{"compound": "rutile RhO2", "method": "DFT-PBEsol", "magnetic moment [μB per atom]": 0.00}
{"compound": "chromium iodide CrI3", "space_group": "P6_3/mcm", "measured": "CrI3 (hexagonal): density = 5.32 g/cm³; CrI3 (phase not stated): cohesive energy = 2.39 eV per atom (heats of formation)", "method": "r²SCAN+rVV10", "density [g/cm³]": 5.09, "energy above competing phases [meV/atom]": 32, "cohesive energy [eV/atom]": 2.64}
{"compound": "B1 AlN", "measured": "AlN (adamantine, P63mc): band gap = 6.2 eV (300 K)", "method": "DFT-HSE06", "theoretical band gap [eV]": 6.08}
{"compound": "Ti3Tc2H2", "space_group": "I4/mmm", "method": "DFT-r2SCAN", "volume [Å³ per atom]": 11.5}
{"compound": "KAuS", "space_group": "Cmcm", "system": "-0.8% uniaxial strain along [001]", "measured": "unstrained KAuS (Cmcm): volume = 26.89 Å³/atom (diffraction)", "method": "SevenNet-0 (machine-learned potential)", "remark": "doubtful: it relaxed to a cell whose proportions differ from the given one's by over 8%", "volume [Å³ per atom]": 30.0}
{"compound": "RbFeSiO4", "space_group": "Cm", "method": "DFT-PBE", "theoretical band gap [eV]": 1.82}
{"compound": "scandium aluminum carbide ScAl3C3", "space_group": "P6_3/mmc", "method": "a symmetry test for polarity (on r²SCAN's structure)", "ideal switching field [MV/cm]": 0.0}
{"compound": "tantalum oxide TaO", "space_group": "Pm-3m", "system": "spin-paired calculation", "method": "DFT-PBE", "formation energy [eV per atom]": -1.96}
{"compound": "NiFe", "space_group": "R-3m", "system": "neutral Fe vacancy, 32-atom cell, Ni-rich", "method": "PET-OMat-S (machine-learned potential)", "formation energy [eV]": 1.55}
{"compound": "yttrium silver telluride YAgTe2", "space_group": "P-42_1m", "method": "r²SCAN+rVV10", "magnetic moment [μB per atom]": 0.00}
{"compound": "Mn6GeSi", "space_group": "P4/mmm", "method": "DFT-PBE", "remark": "not the ground state", "density [g/cm³]": 7.556, "mean distance to the nearest neighbour [Å]": 2.525, "lattice constant a [Å]": 3.655, "lattice constant c [Å]": 7.078, "mean distance from the Mn site to its 12 nearest neighbours [Å]": 2.558}
{"compound": "barium bismuth fluoride BaBiF6", "space_group": "C2", "method": "DD-RSH-CAM with spin-orbit coupling", "theoretical band gap [eV]": 4.19}
{"compound": "Na2Au", "space_group": "I4/mcm", "method": "DFT-r2SCAN", "density [g/cm³]": 5.39, "energy above competing phases [meV/atom]": -29, "cohesive energy [eV/atom]": 2.14, "states at Fermi level [per eV per atom]": 0.29}
{"compound": "WSSe", "space_group": "P-3m1", "system": "free-standing 2D crystal, 4 layers thick", "method": "PBE+D3(BJ)", "cleavage energy [J/m²]": 0.57}
{"compound": "tungsten chloride WCl4", "space_group": "Fdd2", "method": "DFT-r2SCAN", "magnetic moment [μB per atom]": 0.00}
{"compound": "AlSnAsO6", "space_group": "P312", "method": "DFT-HSE06", "magnetic moment [μB per atom]": 0.00}